First-principles data

compound  symmetry  system  method  remark  result  expt.
Au$_3$Ca$_2$Zn  #25  -  DFT-r2SCAN  -  optical absorption per unit volume of a small spherical particle in water between 400 and 700 nm 24 μm²/μm³; optical absorption per unit volume of a small spherical particle in water between 700 and 1350 nm 11 μm²/μm³  -
Lu$_{12}$NO$_{41}$PZr$_{11}$  #1  -  DFT-r2SCAN  -  rigidity modulus 51 GPa; E-modulus 133 GPa  -
AuGaTe2  P-4m2  -  r2SCAN+rVV10  -  cell volume per atom 30 Å3/atom  -
Br$_8$K$_2$TlU  #10  -  r2SCAN+U  -  m$_e$* (DOS) 3.9 m0; 300 K effective density of conduction-band states N$_C$ 1.9e+20 cm⁻³; energy of the next same-spin conduction band above the lowest conduction band 0.87 eV; effective mass of a hole (m*$_h$) 2.9 m0; valence-band density-of-states effective mass 3.7 m0; effective density of states in the valence band at 300 K 1.8e+20 cm⁻³  -
ordered Cd$_{0.75}$Zn$_{0.25}$Se  #215  -  r2SCAN and r2SCAN+rVV10  signs depend on the cell's orientation  r$_{41}$ -3.54 pm/V  -
BaNaP  #189  -  HSE06 with spin–orbit coupling  -  number density of carriers of each sign without doping at 900 K 3.2e+15 cm⁻³  -
CoRuSc$_2$  #123  -  DFT (LDA)  -  frequency of the lowest Γ-point optical mode (negative values denote imaginary frequencies) 145.7 cm^-1  -
Zr2NbGe2  P4/mbm  -  DFT-r2SCAN  -  bulk modulus K 150 GPa  -
K3Sr2MoO6  C2/m  -  r2SCAN+U  -  magnetic moment per atom 0.0 Bohr magnetons per atom  -
AsKRa  #62  -  r2SCAN+rVV10  -  cell volume per atom 42 Å3/atom  -
Ba$_2$InO$_6$Sn  #225  -  DFT-HSE06  -  calculated E$_g$ (one spin channel) 3.78 eV  -
ordered AgGaTe$_{1.5}$Se$_{0.5}$  #5  neutral Ag vacancy  r2SCAN+rVV10  -  net magnetic moment of the vacancy supercell relative to the pristine supercell 0.00 μB  -
CrRh$_2$  #63  -  DFT-r2SCAN  -  magnetic moment per atom 0.0 Bohr magnetons per atom  -
MgNiO$_6$Ti$_2$  #146  for T = 600 K  r2SCAN+U  -  lattice thermal conductivity along the a axis within a single 100 nm grain 4.1 W m⁻¹ K⁻¹; κ$_L$ along b in a single 100 nm grain 4.1 W m⁻¹ K⁻¹; grain-interior phonon thermal conductivity parallel to c at 100 nm grain size 3.9 W m⁻¹ K⁻¹  -
half-Heusler CoSbZr  -  -  BEEF-vdW  -  a-axis lattice constant 6.115 Å  a = 6.068 Å (half-Heusler)
α-triphosphorus pentanitride  #15  for T = 300 K  DFT-r2SCAN  -  cutoff frequency for 50% of the phonon heat transport 159 cm^-1; cutoff frequency for 90% of the phonon heat transport 420 cm^-1  -
rhombohedral Sb2Te3  R-3m  Sn on Sb's site  r2SCAN+rVV10 with HSE06 band edges  -  (0/1−) CTL above the VBM 0.00 eV; (0/1−) CTL below the CBM 0.43 eV  -
Ge2TeSe  Pm  Ge vacancy, site 1a at 0 0 0  r2SCAN+rVV10 with HSE06 band edges  Its formation energy is below zero at every Fermi level, so either the crystal takes up this defect in bulk, or a competing phase that would limit it isn't listed  (0/1−) CTL above the VBM 0.00 eV; (0/1−) CTL below the CBM 0.20 eV; (1−/2−) CTL above the VBM 0.00 eV; (1−/2−) CTL below the CBM 0.20 eV  -
CuAu-type In$_{0.5}$Ga$_{0.5}$As  -  Zn-on-Ga substitution adjacent to a Sn-on-In substitution, ordered alloy structure  DFT-r2SCAN  -  complex binding energy (isolated defects minus complex) for Sn$_{In}^{1+}$ + Zn$_{Ga}^{1-}$ ⇌ (Sn$_{In}$–Zn$_{Ga}$)$^{0}$ 0.27 eV  -
Cd$_2$F$_7$K$_2$Tl  #139  -  r2SCAN shifted to the HSE06 gap  -  n$_∞$ 1.56; ε$_∞$ 2.43; refractive index at 589 nm 1.58; zero-frequency electronic birefringence Δn(0) 0.001; birefringence (λ = 589 nm) 0.001; constringence 49  -
O$_8$Pb$_2$SrU  #65  -  DFT-r2SCAN  -  E_above_hull 112 meV atom⁻¹; atomisation energy per atom 5.06 eV per atom; mass density 7.81 g cm⁻³; SOC-corrected formation energy -2.073 eV per atom  -
Ag$_3$CdIn$_2$Pd$_3$Pt$_3$  #35  -  MS-B86bl  -  ΔE$_f$ -0.2 eV per atom  -
luzonite-type In3GaAs4  P-43m  As on In's site  r2SCAN+rVV10 with HSE06 band edges  further charges may be stable  zero-phonon line energy E$_{ZPL}$ for capture of a hole by the defect with charge +1 0.32 eV; Franck-Condon shift d$_{FC}$ for capture of a hole by a center of charge +1 0.14 eV; ⟨ħω⟩ (h⁺ capture, initial q = +1) 21 meV; lower limit of the Huang-Rhys parameter for hole capture at q = +1 6.5; ΔE$_b$ (classical, nonradiative hole capture, q = +1) 0.06 eV  -
F$_2$O$_6$P$_2$Te  #147  under biaxial strain of +1% in the (0001) plane  HSE06+D3  -  lattice strain perpendicular to the (0001) planes -1.251 %  -
CuGa$_5$Se$_8$  #111  -  DFT-r2SCAN  -  phonon contribution to the Helmholtz free energy (T = 50 K) 29 meV atom⁻¹; phonon contribution to the Helmholtz free energy (T = 100 K) 24 meV atom⁻¹; phonon contribution to the Helmholtz free energy (T = 200 K) 3 meV atom⁻¹; phonon contribution to the Helmholtz free energy (T = 298 K) -29 meV atom⁻¹; phonon contribution to the Helmholtz free energy (T = 600 K) -171 meV atom⁻¹; phonon contribution to the Helmholtz free energy (T = 1000 K) -418 meV atom⁻¹  -
H$_2$Ta$_3$  #12  -  DFT-r2SCAN  -  Ta-5d N(E$_F$) per eV per Ta atom 0.58; H-1s N(E$_F$) per eV per H atom 0.010  -
Ga2Te2Se  Cc  at 300 K  r2SCAN+rVV10  -  cutoff frequency for 50% of the phonon heat transport 27 cm^-1; cutoff frequency for 90% of the phonon heat transport 73 cm^-1  -
HgBeTe2  No. 122  Al atom occupying a Be lattice site  DD-RSH-CAM  -  (1+/0) CTL above the VBM 2.11 eV; (1+/0) CTL below the CBM 0.02 eV  -
Ag$_2$AuBr$_6$  #14  -  r2SCAN+rVV10  -  (V$_{xx}$ − V$_{yy}$)/V$_{zz}$ at the Ag site 0.83  -
Al$_2$Au$_3$La  #63  -  DFT-r2SCAN  metallic, and in good metals electrons carry most of the heat  K/μ 3.02; v$_l$ 3.61 km s⁻¹; transverse speed of sound 1.73 km s⁻¹; Debye-averaged speed of sound 1.95 km s⁻¹; Debye temperature 212 K; κ$_L$,min 0.53 W m⁻¹ K⁻¹  -
Ga$_2$I$_8$Pd  #12  -  r2SCAN+rVV10  -  rigidity modulus 6.0 GPa; E-modulus 15.2 GPa; Poisson coefficient 0.26; mass density 4.88 g cm⁻³; incompressibility K 9.5 GPa; universal anisotropic index 1.3  -
RbKZn2BiAs  P3m1  -  r2SCAN+rVV10  -  optical absorption per unit volume of a small spherical particle in water between 400 and 700 nm 7.3 μm²/μm³; optical absorption per unit volume of a small spherical particle in water between 700 and 1350 nm 2.2 μm²/μm³  -